When an iridium atom occupying a tin lattice site in tetragonal Sn₂TiO₄ [P4₂/mbc] (on 1 of 8 sublattice sites) is calculated with DD-RSH-CAM, the theoretical max. energy gap near EF is 2.335 eV, the theoretical HOMO-LUMO energy gap ΔEHL is 2.335 eV, the total spin moment ms of the cell is 1 μ_B and the maximum local spin moment is 0.801 μ_B. In experiments on Sn2TiO4 (P42/mbc), the optical gap is 1.5 eV (roughly, the onset of the photovoltage, at an unstated temperature, by surface photovoltage spectroscopy, on a powder).

We ran hybrid DFT (HSE06) on KH8N3 [C2221] and found that its theoretical max. energy gap near EF is 3.852 eV and its theoretical HOMO-LUMO energy gap ΔEHL is 3.852 eV.

When a neutral native selenium interstitial in NiAs-type magnesium selenide (supercell size: 36 atoms) is calculated with DD-RSH-CAM, the theoretical max. energy gap near EF is 3.621 eV and the theoretical HOMO-LUMO energy gap ΔEHL is 3.621 eV. As measured, undoped MgSe (zinc blende, F-43m) has a band gap of 4.05 eV (300 K).

We ran DSH on orthorhombic Be₂Hg₂STe₃ [Pmm2] and found that its theoretical max. energy gap near EF is 1.102 eV and its theoretical HOMO-LUMO energy gap ΔEHL is 1.102 eV.

We ran r2SCAN0 on an indium atom occupying an aluminum lattice site in tetragonal AlN (aluminum nitride) [P4₂/mnm] (on 1 of 32 sublattice sites) and found that its theoretical max. energy gap near EF is 6.022 eV and its theoretical HOMO-LUMO energy gap ΔEHL is 6.022 eV. Experimentally, undoped AlN (hexagonal, P63mc) has a band gap of 6.0 eV.

When BaHgSe2 [Pmc21] is calculated with DD-PBE0, the theoretical max. energy gap near EF is 1.722 eV and the theoretical HOMO-LUMO energy gap ΔEHL is 1.722 eV. Experiment gives it a band gap of 1.56 eV (optical diffuse reflectance spectroscopy).

We ran hybrid DFT (HSE06) on monoclinic MoW₅S₃Te₉ [Cm] (two widely spaced dopants) and found that its theoretical max. energy gap near EF is 0.436 eV and its theoretical HOMO-LUMO energy gap ΔEHL is 0.436 eV.

When triclinic ZnGa₂SSe₃ [P1] is calculated with RS-DDH, the theoretical max. energy gap near EF is 2.778 eV and the theoretical HOMO-LUMO energy gap ΔEHL is 2.778 eV.

When a carbon atom occupying a nitrogen lattice site in rhombohedral Ga₃AlN₃P [R3m] (on 1 of 12 sublattice sites) is calculated with hybrid DFT (HSE06) (remark: doubtful), the theoretical max. energy gap near EF is 0.729 eV.

When AgBiW2O8 [C2/m] is calculated with hybrid DFT (HSE06), the theoretical max. energy gap near EF is 3.908 eV and the theoretical HOMO-LUMO energy gap ΔEHL is 3.908 eV.

When hexagonal LaInO₃ (lanthanum indate) [P6₃/mmc] is calculated with hybrid DFT (HSE06), the theoretical max. energy gap near EF is 3.676 eV and the theoretical HOMO-LUMO energy gap ΔEHL is 3.676 eV.

When a cadmium atom occupying a copper lattice site in rhombohedral Ag₃CuF₈ [R-3m] (on 1 of 4 sublattice sites) is calculated with HISS, the theoretical max. energy gap near EF is 0.855 eV, the total spin moment ms of the cell is 9 μ_B and the maximum local spin moment is 0.817 μ_B.